Formula, Symmetry, System, Functional, Computed VBM–CBM gap [eV], experiment
Pb3Ti2O5F4, I4/mmm, at 8 GPa, hybrid DFT (HSE06), 3.13, -
GaZrGe2, I4/mmm, -, hybrid DFT (HSE06), 0.00, -
MoLuO4, P-1, -, r²SCANh, 1.76, -
Na3GdC3O9, Ama2, -, hybrid DFT (HSE06), 6.76, -
SnZrSe3, C2/m, -, r²SCAN+rVV10, 0.81, "SnZrSe3 (orthorhombic needle-like phase, Pnma): band gap 1.07 eV (powder, diffuse reflectance)"
Mo2ThN5, Pmmn, -, DFT (r2SCAN), 0.00, -
ilmenite SnCdO3, -, under biaxial strain of -1.2% in the (10-10) plane, RS-DDH, 3.36, "unstrained SnCdO3 (ilmenite, R-3): band gap 3.07 eV"
C13H11CuN3O6, P-1, -, r²SCAN+rVV10, 1.76, -
La2Ru2CPb2, C2/m, at a pressure of 0.5 GPa, DFT (PBEsol), 0.00, -
Zn2SnSiBi4, I-4, -, hybrid DFT (HSE06), 0.00, -
Zn3STe2, P-3m1, -, HISS, 0.00, -
HfLiNO, P-6m2, -, hybrid DFT (HSE06), 3.01, -
ordered Si1.5Ge0.5C3, Cm, uniaxial [100] strain of +2.4%, DFT (r2SCAN), 0.54, -
HfTiCN, R3m, -, DFT (PBEsol), 0.00, -
AuNa2RbO2, Pnnm, "(010) facet, 10.1 Å thin film", HISS+SOC, 2.84, -
PtGe2S, P21/c, -, hybrid DFT (HSE06), 0.00, -